Calculated properties

Q: What does DFT-r2SCAN give for Mn3Pd5 (Cmmm, #65)?
A: The bulk modulus B0 is 150 GPa.

Task: estimate the DFT-r2SCAN result for Sr3Pd7Al2 (R-3m, #166).
Answer: bulk modulus B0 91 GPa

Q: What does DFT-r2SCAN give for Zr3Fe4As4 (Pm, #6)?
A: The bulk modulus B0 is 118 GPa.

Q: What does r2SCAN+U give for Y7Cu16NbO32 (C2)?
A: The bulk modulus B0 is 176 GPa.

Task: estimate the DFT-r2SCAN result for K4CaAl2H12 (R-3m).
Answer: bulk modulus B0 26 GPa

Experimentally, YNi2B2C (I4/mmm) has a bulk modulus of 200 GPa (298 K, compression under pressure).
Q: What does DFT-r2SCAN give for yttrium nickel borocarbide (I4/mmm, #139)?
A: The bulk modulus B0 is 194 GPa.

Task: estimate the r2SCAN+U result for Mg6MnVO8 (P4/mmm, #123).
Answer: bulk modulus B0 168 GPa

Task: estimate the DFT-r2SCAN result for TiMn2Al5 (I4/mmm, #139).
Answer: bulk modulus B0 112 GPa

As measured, PbCrO4 (P21/c) has a bulk modulus of 57 GPa (powder, 295 K, X-ray diffraction in a diamond cell).
Q: What does BLYP give for lead(II) chromate (P21/c, #14)?
A: The bulk modulus B0 is 19 GPa.

Q: What does DFT-HSE06 give for Sc3AgIn2 (P4/mmm, #123)?
A: The bulk modulus B0 is 76 GPa.

Q: What does DFT-HSE06 give for Ba3CaS4 (P4/mmm, #123) (in the Ba3CaSe4 lattice)?
A: The bulk modulus B0 is 27 GPa.

Task: estimate the DFT-r2SCAN result for Ca2Pt3AuAl4 (P-4m2, #115).
Answer: bulk modulus B0 107 GPa

Task: estimate the r2SCAN+rVV10 result for Ba2InAsO (P21/m, #11).
Answer: bulk modulus B0 45 GPa

Task: estimate the SevenNet-0 (machine-learned potential) result for FeNi2Te3 (R-3c, #167).
Answer: bulk modulus B0 101 GPa

Task: estimate the r2SCANh result for Bi2MnTe4 (R-3m).
Answer: bulk modulus B0 23 GPa

Q: What does r2SCAN+rVV10 give for C2H5KN3O3PS2 (P-1, #2)?
A: The bulk modulus B0 is 16 GPa.

Q: What does DFT-r2SCAN give for RuCuZn4 (C2/m, #12)?
A: The bulk modulus B0 is 146 GPa.

Task: estimate the DFT-r2SCAN result for Ba3Pd2Zn2 (Immm).
Answer: bulk modulus B0 28 GPa

Task: estimate the r2SCAN+U result for NiRhRuO6 (P-31c, #163).
Answer: bulk modulus B0 152 GPa

Task: estimate the SevenNet-l3i5 (machine-learned potential) result for TiMoN (Imma) (remark: doubtful: it relaxed to a cell whose proportions differ from the given one's by over 8%).
Answer: bulk modulus B0 228 GPa

Q: What does DFT-r2SCAN give for RhZn3Ga (P213)?
A: The bulk modulus B0 is 130 GPa.

Q: What does PET-OMAD-S (machine-learned potential) give for In2SnSe (I-42d)?
A: The bulk modulus B0 is 39 GPa.

Q: What does DFT-r2SCAN give for La2Y2O5 (R-3m, #166)?
A: The bulk modulus B0 is 142 GPa.

Q: What does DFT-r2SCAN give for ScNb2Ga4 (I4/mmm, #139)?
A: The bulk modulus B0 is 130 GPa.

Task: estimate the DFT-r2SCAN result for TiIrAl5 (P4/mmm, #123).
Answer: bulk modulus B0 128 GPa

Q: What does DFT-r2SCAN give for Mg7Ag2 (C2/m, #12)?
A: The bulk modulus B0 is 49 GPa.

Task: estimate the r2SCAN+U result for BaTa2V2O11 (R-3m, #166).
Answer: bulk modulus B0 95 GPa

Q: What does DFT-PBEsol give for NbMnIrAl (F-43m, #216)?
A: The bulk modulus B0 is 245 GPa.

Q: What does DFT-r2SCAN give for Sc4C7 (P21/c, #14)?
A: The bulk modulus B0 is 139 GPa.

Task: estimate the r2SCAN+rVV10 result for As8Te9 (R-3m).
Answer: bulk modulus B0 38 GPa

Task: estimate the DFT-r2SCAN result for tantalum(IV) oxide (I41/amd, #141).
Answer: bulk modulus B0 218 GPa

Task: estimate the r2SCAN+U result for ScCrV2O6 (P1).
Answer: bulk modulus B0 213 GPa